Simulation summary

## SrGaSn (P6_3/mmc, #194)
r2SCAN with spin–orbit coupling results
remark: The undoped crystal's own electrons and holes change the coefficient by 10 μV/K or more up to 10²¹ per cm³ at 300 K, up to 10²¹ at 600 K and up to 10²¹ at 900 K, and the second set's often at heavier doping and lower temperature too. Those values, of which some even have their sign reversed, hang on the overlap, and on giving electrons and holes the same relaxation time. r2SCAN can close a real gap. HSE06 gives these bands no gap
undoped Seebeck coefficient (300 K): -10 μV/K
undoped Seebeck coefficient (600 K): -24 μV/K
undoped Seebeck coefficient (900 K): -35 μV/K

## MnSeTe, atomically thin sheet, double layer, interlayer rotation 180°, Se–Se eclipsed across the interface
PBEsol results
density of states within about 0.2 eV of the Fermi level: 0.485 states/eV per atom
spin polarisation near the Fermi level: 14.23 %
largest spin moment on one atom: 3.095 μB

## La2Ni3AgSn4 (P-4m2)
r2SCAN results
mean Bader basin volume (La): 22.9 Å³
mean Bader basin volume (Ni): 17.2 Å³
mean Bader basin volume (Ag): 20.9 Å³
mean Bader basin volume (Sn): 23.5 Å³

## ScZrAg (Cmcm, #63)
r2SCAN results
electrons per atom (filled shells, Sc 3d): 1.8
band centre from the Fermi level (filled shells, Sc 3d): -1.39 eV
electrons per atom (filled shells, Zr 4d): 3.2
band centre from the Fermi level (filled shells, Zr 4d): -1.36 eV
electrons per atom (filled shells, Ag 4d): 9.7
band centre from the Fermi level (filled shells, Ag 4d): -5.24 eV

## NiUO4 (Imma), at 300 K
r2SCAN+U results
lattice thermal conductivity within one 100 nm grain (a): 5.6 W/(m K)
lattice thermal conductivity within one 100 nm grain (b): 5.3 W/(m K)
lattice thermal conductivity within one 100 nm grain (c): 4.0 W/(m K)

## SrYIr4 (F-43m), Ba substituting for Sr, 1 in 4
r2SCAN+D3(BJ)-ATM results
density of states within about 0.4 eV of the Fermi level: 0.725 states/eV per atom

## Cu2CaSiS3Se (Cm, #8)
GW (G0W0 from PBEsol) results
calculated band gap: 2.3 eV

## (10-11) CuIn surface (P6/mmm, #191), terminated by half a plane of Cu, with In beneath
r2SCAN results
surface energy: 1.0 J/m2

## TeSe5 (C2, #5)
r2SCAN+rVV10 results
vibrational free energy (50 K): 21 meV/atom
vibrational free energy (100 K): 14 meV/atom
vibrational free energy (200 K): -13 meV/atom
vibrational free energy (298 K): -52 meV/atom
vibrational free energy (600 K): -215 meV/atom
vibrational free energy (1000 K): -492 meV/atom

## AgZnGaS3 (Cm, #8), (001) biaxial strain, ε = -2%
HSE06 results
mean electron mass: 0.20 m_e

## Cu2BeSnS4 (I-42m, #121), Al_Be
r2SCAN with HSE06 band edges results
remark: further charges may be stable
transition level above valence band (+1/0): 1.13 eV
transition level below conduction band (+1/0): 0.03 eV

## Pd3As2S8 (P-3m1, #164)
HSE06 results
calculated least direct gap: 2.14 eV
calculated band gap with spin-orbit coupling: 2.00 eV

## TiS2 (Pbca, #61)
PET-MAD-S 1.6 (machine-learned potential) results
lowest optical phonon at the zone centre (negative if imaginary): 88.57 cm⁻¹

## CoSeO3·2H2O (P21/c)
r2SCAN+U results
elastic constant (C11): 138 GPa
elastic constant (C12): 37.6 GPa
elastic constant (C13): 34.2 GPa
elastic constant (C22): 78.1 GPa
elastic constant (C23): 32.5 GPa
elastic constant (C33): 65.6 GPa

## AgNiSbS3 (P2_12_12_1, #19), H_i, optimal growth conditions for forming the defect
r2SCAN with HSE06 band edges results
remark: further charges may be stable
formation energy with Fermi level at valence band top (charge +1): 0.34 eV
formation energy with Fermi level at valence band top (charge 0): 1.48 eV
formation energy with Fermi level at valence band top (charge -1): 2.59 eV

## (010) Ca3As2O6 surface (P-1, #2)
r2SCAN results
surface ionization energy: 5.6 eV

## Li2Cu2ThSe4 (C2/m, #12)
r2SCAN results
energy of formation: -1.2 eV/atom

## PuCl3 (P6_3/m, #176)
r2SCAN results
hole mass (along c): 10 m_e

## (SnO2)0.8(ZrO2)0.2 glass
r2SCAN results
remark: a learned potential made the glass
static dielectric constant: 15.442

## cotunnite-type CaF2, V_F^{0} (4-fold site), supercell of 24 atoms
HSE12s results
calculated widest gap near the Fermi level: 7.196 eV
calculated gap between filled and empty levels: 1.553 eV
net spin moment of the cell: 1 μB
largest spin moment on one atom: 0.049 μB
measured: undoped CaF2 (Fm-3m): band gap 12.0 eV

## Li4P4O8N4H4·4H2O (P-1)
r2SCAN results
static permittivity: 4

## Cu4Au2Al (I4/mmm, #139)
r2SCAN results
electrons per atom (filled shells, Cu 3d): 9.8
band centre from the Fermi level (filled shells, Cu 3d): -2.91 eV
electrons per atom (filled shells, Au 5d): 9.7
band centre from the Fermi level (filled shells, Au 5d): -5.29 eV
electrons per atom (filled shells, Al 3p): 2.8
band centre from the Fermi level (filled shells, Al 3p): -4.27 eV

## Nb3Be3Ga2 (Cmcm, #63)
r2SCAN results
states at the Fermi level per eV per atom of its element (Nb 4d): 0.59
states at the Fermi level per eV per atom of its element (Ga 4s): 0.004
states at the Fermi level per eV per atom of its element (Ga 4p): 0.068

## ZnAl10O16 (Cm), (10-1) surface
r2SCAN results
surface energy: 1.4 J/m2

## Th3Al2 (P4/mbm, #127)
r2SCAN results
shear modulus: 35.8 GPa
Young's modulus: 91.1 GPa
Poisson ratio: 0.27
density: 9.05 g/cm³
hydrostatic bulk modulus: 64.0 GPa
universal anisotropy index: 0.84
measured: density 8.945 g/cm³ (X-ray density)

## La2GaSn (Amm2)
PBEsol results
remark: without LO-TO splitting
top optical phonon: 172 cm-1

## NbV2 (Fd-3m, #227), Ti_Nb, 1 out of 8
HSE06 results
density of states within about 0.4 eV of the Fermi level: 1.138 states/eV per atom

## HfAl7 (Fm-3m, #225)
r2SCAN results
mean Bader charge (Hf): 0.75 e
mean Bader charge (Al): -0.11 e

## Ag4CdGe2S7 (Cc, #9)
r2SCAN results
energy of formation: -0.4 eV/atom

## Ge2AsS2 (C2/m, #12), mobile holes (h⁺)
r2SCAN with spin–orbit coupling results
remark: The undoped crystal's own electrons and holes change the coefficient by 10 μV/K or more up to 10²¹ per cm³ at 300 K, up to 10²¹ at 600 K and up to 10²¹ at 900 K, and the second set's often at heavier doping and lower temperature too. Those values hang on the overlap, and on giving electrons and holes the same relaxation time. r2SCAN can close a real gap. HSE06 gives these bands no gap
Seebeck coefficient at 300 K (doping 1e+18 per cm³): 6 μV/K
Seebeck coefficient at 300 K (doping 1e+20 per cm³): 5 μV/K
Seebeck coefficient at 300 K (doping 1e+21 per cm³): 2 μV/K

## PbFCl-type NdSF, O_F
r2SCAN with HSE06 band edges results
unpaired electrons (charge +1): 0.00
unpaired electrons (charge 0): 1
unpaired electrons (charge -1): 0.00

## In3AsP2 (Cc, #9)
r2SCAN and r2SCAN+rVV10 results
highest polar longitudinal frequency: 340 cm-1